[DFT-PBEsol] MgAuCuSn (space group F-43m): lowest q = 0 optical phonon frequency ν_opt (minus sign if imaginary) = 68.34 cm⁻¹
[DFT-r2SCAN] BaF₂O₃W (space group P2₁/c, #14): density = 5.87 g/cm3, formation energy with respect to competing phases = 31 meV/atom, atomisation energy per atom = 6.00 eV/atom
[MS-B86bl] AlAs₂B₄Sb₃ (space group R3m, #160) (remark: doubtful: the cell's symmetry or starting geometry may have kept it from a lower structure): mean density of states in a window of roughly ±0.2 eV centred on E_F = 0.268 states/eV per atom
[r²SCAN+U+rVV10] Br₆CsSrTi (space group P1, #1): hole effective mass at 20 degrees from the direction perpendicular to the bc plane = 5.2 mₑ, m_h at 11° to the (001) plane normal = 7.2 mₑ, m_h* (17° from b) = 8.6 mₑ
[DFT-HSE06] O₄PdSe (space group C2/c, #15), temperature: 300: lattice thermal conductivity along the most conductive direction at 300 K from the Boltzmann transport equation with HSE06 = 8.68 W/(m·K), isotopically pure mean κ_L at 300 K (HSE06, BTE) = 6.31 W/(m·K), 4-phonon scattering normalised by total scattering for heat-transporting modes at 300 K (phonon Boltzmann equation, HSE06 hybrid DFT) = 35.4 %, mean free path above which phonons carry half of the heat at 300 K (Boltzmann transport, HSE06) = 41.8 nm, κ_L along a at 300 K (HSE06, BTE) = 8.05 W/(m·K), lattice contribution to the thermal conductivity along b at 300 K (Boltzmann transport, HSE06 hybrid functional) = 3.47 W/(m·K)
[DFT-r2SCAN] BaIrP (space group P213): ε_1 at 633 nm = 10, imaginary part of the relative permittivity at 633 nm = 9.8
[DFT-PBEsol] Ag₂BaGaZn (space group I4mm, #107): E_f = -0.24 eV/atom
[DFT-r2SCAN] As₂O₇Zn₂ (space group C2/m, #12): rate of change of the band gap with pressure = 37.6 meV/GPa, calculated hydrostatic deformation potential of the gap (dE_g/dlnV) = -4.33 eV, calculated volume deformation potential of the minimum direct band gap = -4.85 eV, incompressibility K = 115 GPa
[strained cells' stresses (r²SCAN)] KNaTe (space group Pnma): AMSET input longitudinal modulus = 34 GPa
[DFT-r2SCAN] AgO₂Pd (space group Pmna, #53): electron effective mass along b = 1.2 mₑ, m_e* along a = 1.9 mₑ, electron effective mass along c = 2.8 mₑ
[rigid-ion Morse (force field)] γ-Ni₂O₄Si, under an applied pressure of 20 GPa: V/N = 8.7 A^3/atom [expt.: Ni2O4Si (Fd-3m) at ambient pressure: volume 9.30 Å³/atom (293 K, diffraction)]
[r²SCAN+rVV10] CsFe₂S₃ (space group Cmcm, #63): electron effective mass along c = 12 mₑ, m_e* along a = 17 mₑ, electron effective mass along b = 24 mₑ